DFT results

| crystal | space group | case | theory | remark | result | experiment |
|---|---|---|---|---|---|---|
| Y5Si | C2/m, no. 12 | - | DFT (LDA) | - | density of states within about 0.2 eV of the Fermi energy 1.302 states/eV per atom | - |
| BeAg2SnTe4 | I-42m, no. 121 | - | DFT-r2SCAN | - | density of states within about 0.2 eV of the Fermi energy 0.095 states/eV per atom | - |
| Sr4As | Pm-3m, no. 221 | - | LAK | doubtful: the average over energy may be far from the value at the Fermi level itself, and can even change the other way | density of states within about 0.2 eV of the Fermi energy 1.242 states/eV per atom | - |
| Zn2InSb2 | I4/mmm, no. 139 | +1.2% isotropic strain within the (110) plane | DFT-HSE06 | - | density of states within about 0.2 eV of the Fermi energy 0.279 states/eV per atom; E_strain 1.270 meV/atom; average in-plane normal stress (+ tensile, − compressive) 0.617 GPa | - |
| VN2S6 | R3, no. 146 | +1.5% isotropic strain within the (0001) plane | HISS | - | density of states within about 0.2 eV of the Fermi energy 0.315 states/eV per atom | - |
| W2Co3Al3 | P4mm, no. 99 | constrained to the Ti2Co3Al3 lattice | DFT (LDA) | - | density of states within about 0.2 eV of the Fermi energy 0.835 states/eV per atom | - |
| L12-ordered CoPt3 | - | - | TM | - | density of states within about 0.2 eV of the Fermi energy 0.861 states/eV per atom; mean Fermi velocity ⟨vF⟩ 3.772 10⁵ m/s; spin polarization around the Fermi energy -15.33 %; largest atomic spin magnetic moment 2.087 μ_B | ordered moment = 1.64 μB (for Co, polarized neutron diffraction) |
| V2CO | P63/mmc, no. 194 | - | DFT-HSE06 | - | density of states within about 0.2 eV of the Fermi energy 0.333 states/eV per atom | - |
| InZr3 | I4/mmm, no. 139 | - | DFT-PBEsol | - | density of states within about 0.2 eV of the Fermi energy 0.939 states/eV per atom; mean Fermi velocity ⟨vF⟩ 3.124 10⁵ m/s; unscreened plasma energy averaged over polarisation directions 3.907 eV; ħω_p,ab 4.310 eV; Drude plasma frequency for light polarized along c 2.939 eV; orientation-averaged ρλ product 12.25 10⁻¹⁶ Ω m² | - |
| NiAuAgSn2 | P3m1 | - | DFT-r2SCAN | - | density of states within about 0.2 eV of the Fermi energy 0.314 states/eV per atom | - |
| Ca2Rh | I4/mcm | - | AM05 | - | density of states within about 0.2 eV of the Fermi energy 0.591 states/eV per atom | - |
| In2CoSn | P63/mmc, no. 194 | - | WC | - | density of states within about 0.2 eV of the Fermi energy 0.687 states/eV per atom; spin polarization around the Fermi energy -5.49 %; largest atomic spin magnetic moment 0.725 μ_B | - |
| AgInSe2 | R-3m, no. 166 | uniaxial strain ∥ [11-20]: -1% | DFT-r2SCAN | doubtful: the cell may not be fully relaxed | density of states within about 0.2 eV of the Fermi energy 0.225 states/eV per atom | - |
| MoPt3Al2 | P4/mmm | - | HSE12s | - | density of states within about 0.2 eV of the Fermi energy 0.385 states/eV per atom | - |
| V2NAs (11-20) surface | P63/mmc, no. 194 | slab thickness = 6.1 Å | DFT-r2SCAN | - | density of states within about 0.2 eV of the Fermi energy 0.825 states/eV per atom | - |
| In2Sb2Se3Te3 | P2/m | - | rVV10 | - | density of states within about 0.2 eV of the Fermi energy 0.311 states/eV per atom | - |